Simulation summary

[DFT (r2SCAN)] Ag2AuIn intermetallic (I4/mmm, No. 139): average interband dielectric loss factor ε″ over the 800–2500 nm band = 29
[DFT (r2SCAN)] CaZnGe2N4 (I-4), at 600 K: force from third-order IFCs as % of that from second-order IFCs at classical thermal displacements = 20, percentage contribution of four-phonon processes to the scattering of heat-carrying phonons = 14, 100 × κC/(κP + κC) = 7
[DFT (r2SCAN)] Mn3GeN (Cmcm): crystal density = 6.49 g cm⁻³, decomposition energy ΔEd (compound minus competing phases) = -16 meV per atom, atomisation energy per atom = 4.07 eV per atom, N(EF) = 0.35 per eV per atom
[r²SCAN+rVV10] sodium calcium niobium oxide (Na3CaNb4O12) (Pm, No. 6): compression modulus = 149 GPa
[DFT (r2SCAN)] Nb2CoPt5 intermetallic (Amm2, No. 38): smallest platinum–platinum separation d_min = 2.69 angstrom, Nb–Pt nearest-neighbor distance = 2.71 angstrom, Co–Pt nearest-neighbor distance = 2.75 angstrom
[r²SCAN + spin-orbit coupling] barium strontium fluoride (BaSrF4) (I41/amd, No. 141), holes (remark: The holes are so heavy that they may hop rather than move in bands, which the calculation assumes): S at carrier concentration 1e+18 cm⁻³ and T = 300 K = 824 μV K⁻¹, S at carrier concentration 1e+19 cm⁻³ and T = 300 K = 626 μV K⁻¹, S at carrier concentration 1e+20 cm⁻³ and T = 300 K = 428 μV K⁻¹, S at carrier concentration 1e+21 cm⁻³ and T = 300 K = 230 μV K⁻¹
[r²SCAN+U] VP2O7 (P21): 44 component of the elastic stiffness tensor in Voigt notation = 79.5 GPa, 55 component of the elastic stiffness tensor in Voigt notation = 38.5 GPa, 66 component of the elastic stiffness tensor in Voigt notation = 57.9 GPa, 15 component of the elastic stiffness tensor in Voigt notation = -26.4 GPa, 25 component of the elastic stiffness tensor in Voigt notation = -37.8 GPa, 35 component of the elastic stiffness tensor in Voigt notation = -22.5 GPa
[HSEsol] magnesium mercury sulfide (MgHgS2) (P3m1, No. 156): theoretical minimum vertical band gap = 1.688 eV, orientationally averaged effective hole mass (harmonic average) = 0.394 m0
[r²SCAN+U+rVV10] rubidium silver chromium chloride (Rb2AgCrCl6) (Fm-3m, No. 225): zz component of the Rb electric-field-gradient tensor in its principal axis system = 0.00 ×10²¹ V/m², zz component of the Ag electric-field-gradient tensor in its principal axis system = 0.017 ×10²¹ V/m², asymmetry parameter of the electric field gradient at Ag = 0.00, zz component of the Cr electric-field-gradient tensor in its principal axis system = 0.00 ×10²¹ V/m², zz component of the Cl electric-field-gradient tensor in its principal axis system = 14.4 ×10²¹ V/m², asymmetry parameter of the electric field gradient at Cl = 0.00
[r²SCAN+rVV10] rhombohedral graphite (carbon) (R-3m, No. 166): cell volume per atom = 8.7 A^3/atom; vs measured: volume = 8.74 Å³/atom (diffraction)
[DFT (r2SCAN)] strontium magnesium hydride (Sr2MgH6) (P-3m1, No. 164) (remark: has imaginary modes; without LO-TO splitting): highest optical phonon frequency at Γ = 1323 1/cm
[DFT (r2SCAN)] Y2Zn3Al intermetallic (Cm, No. 8): lightness in the CIE L*a*b* color space = 76, a* = 3, CIELAB b* (+ yellow, − blue) = 6, CIE 1976 a,b chroma = 6
[hybrid DFT (HSE06)] UNBr (uranium nitride bromide) (R-3m, No. 166): theoretical minimum direct energy gap = 1.16 eV
[r²SCAN+rVV10 shifted to the HSE06 gap] TlCu2IBr2 (P21/m, No. 11): refractive index n for 589 nm light polarised at 38° to the c axis = 2.33, refractive index at 589 nm for light polarized along b = 2.37, index of refraction at 589 nm along a principal axis tilted 18° from a = 2.40
[hybrid DFT (HSE06)] C12H18CuN4O4 (P21, No. 4): magnitude of the largest Cu magnetic moment within atomic spheres = 0.69 Bohr magnetons
[r²SCAN with HSE06 band edges] wurtzite BeO (P63mc), F on O's site (remark: further charges may be stable): emission FWHM at room temperature for hole capture in charge state -1 = 1.17 eV
[DFT (r2SCAN)] HfCoNiSn intermetallic (F-43m, No. 216): total DOS at the Fermi energy calculated with SOC = 0.40 per eV per atom
[DFT (r2SCAN)] Sc8RuIr2 intermetallic (C2/m, No. 12) (remark: metallic, and in good metals electrons carry most of the heat): K/μ = 4.22, compressional wave velocity = 4.43 km/s, transverse acoustic velocity = 1.88 km/s, Debye velocity = 2.13 km/s, Debye temperature (ΘD) = 232 K, κ_min = 0.61 W m⁻¹ K⁻¹
[r²SCAN+rVV10] C18H28N2O9 (C2): electron effective mass along [010] = 2.5 m0, electron mass parallel to the a-axis = 17 m0
[DFT (r2SCAN)] Cs3Bi2F9 (P321): crystal density = 4.67 g cm⁻³
[SCAN] silver platinum arsenide (AgPtAs) (F-43m, No. 216): cell volume per atom = 18.7 A^3/atom
[DFT (PBEsol)] magnesium beryllium zinc sulfide (MgBeZn2S4) (I-42m, No. 121): cell volume per atom = 18.6 A^3/atom
[r²SCAN+rVV10] Ag2AlSbTe4 (I-4, No. 82): electron effective mass = 0.94 m0
[DFT (r2SCAN)] V2Ni9Ag intermetallic (P4/mmm, No. 123): hyperbolic window width = 0.00 eV, average interband dielectric loss factor ε″ over the 800–2500 nm band = 70
[r²SCAN+rVV10] GdHICl (P63mc, No. 186): E_hull = 12 meV per atom, atomisation energy per atom = 4.07 eV per atom, crystal density = 5.67 g cm⁻³, ΔEf with SOC = -1.718 eV per atom
[PET-OMat-S (machine-learned potential)] HfSnS4 (P-4m2): C44 = 32.08 GPa, polycrystalline Poisson's ratio ν (Hill average) = 0.234, aggregate compressional wave velocity VP = 3.873 km/s, transverse sound velocity vt of the polycrystalline aggregate = 2.283 km/s, θD from the mean sound velocity = 261.5 K
[DFT (r2SCAN)] Zr6FeAl2 (P-62m), Zr 3d core level, reference: zirconium, in space group 194: XPS binding energy referenced to EF = 178.55 eV, chemical shift of the core level = -0.25 eV, core-level shift excluding final-state screening = -0.29 eV, final-state contribution to the core-level shift = 0.04 eV
[r²SCAN+U+rVV10 and HSE06] K2CoCl4 (dipotassium tetrachlorocobaltate) (P21/c, No. 14): frequency ω of the strongest infrared-active mode = 310 1/cm, infrared intensity IIR of the strongest IR-active phonon = 98.8 km/mol, combined IR intensity of all vibrational modes = 738 km/mol, maximum polar-mode LO frequency ωLO = 338 1/cm
[DFT (r2SCAN)] BaSi2TeO8 (C2/m): effective mass of holes in a direction inclined at 16° to [10−1] = 1.4 m0, hole effective mass along b = 2.5 m0, effective mass of holes in a direction inclined at 15° to [101] = 26 m0
[DFT (r2SCAN)] Sr5Ag5Zn2 intermetallic (C2/m, No. 12): 4d orbital population per Ag atom (occupied states) = 9.9, DOS-weighted average of E − EF over occupied Ag 4d states = -5.02 eV, 3d orbital population per Zn atom (occupied states) = 10, DOS-weighted average of E − EF over occupied Zn 3d states = -7.63 eV
[DFT (r2SCAN)] CaMg2Cu2 intermetallic (I4/mmm, No. 139): lowest optical-branch frequency at the BZ center (negative for an imaginary mode) = 115.8 1/cm
[DFT (r2SCAN)] Sr2Zn3Al5 intermetallic (P-4m2, No. 115): compression modulus = 59 GPa